[DFT-r2SCAN] Mg5Ag (space group P-6m2): formation energy from the elements = -0.03 eV per atom
[PET-MAD-S 1.6 (machine-learned potential)] CRuTiW (space group P-6m2): bulk modulus K = 254 GPa
[PET-OMat-S (machine-learned potential)] hexagonal InGaO3 (space group P63/mmc), +1.6% uniaxial strain along [0001]: minimum optical phonon frequency ω_min at the Γ point (imaginary modes negative) = 79.85 cm-1, lattice thermal conductivity at 300 K, averaged over x, y and z = 15.79 W/(m·K), lattice thermal conductivity perpendicular to the c axis at 300 K = 17.64 W/(m·K), κ_L along the c axis at 300 K = 12.08 W/(m·K), average κ_L at 300 K (isotopically pure) = 15.86 W/(m·K)
[DD-r2SCANH with spin-orbit coupling] BaSbO3 (space group C2/m): DD-r2SCANH minimum direct gap minus fundamental gap = 0.11 eV
[DFT-r2SCAN] Li2ZnO2 (space group Pc): formation energy from the elements = -1.80 eV per atom
[DFT-r2SCAN] FeLa2LiO6 (space group R-3): maximum eigenvalue of the hole effective-mass tensor = 4.95 m_e, separation ΔE between the top valence band and the next lower band at the hole band edge = 0.12 eV, smallest vertical gap to the next band up among states near the conduction band edge = 0.17 eV, smallest separation ΔE_min to the next band for near-edge hole states = 0.02 eV
[r2SCAN+rVV10] TaTe4Zr (space group Cm) (remark: the magnetic order is undecided): maximum local moment m_max = 0.43 μ_B, magnetisation μ_0M = 0.07 T, magnitude of the spin polarisation P at the Fermi energy = 55 %, energy by which FM order is favored over the best competing order = 1 meV per magnetic atom
[DFT-PBEsol] AlB2-type B2Nb, -2% uniaxial deformation along [11-20]: minimum optical phonon frequency ω_min at the Γ point (imaginary modes negative) = 420.8 cm-1, electron-phonon coupling constant λ = 0.676, electron MFP at 300 K = 7.712 nm [experiment: unstrained B2Nb (P6/mmm): electron–phonon coupling constant 0.36 (polycrystal, by McMillan's formula, McMillan formula from calorimetric Tc and Debye temperature)]